formula & symmetry & method & calculated band gap with spin-orbit coupling [eV] & experiment \\
\hline
GaSe & P-6m2 & dielectric-dependent hybrid r2SCAN & 2.13 & band gap 1.94 eV (band-edge photoluminescence peak) \\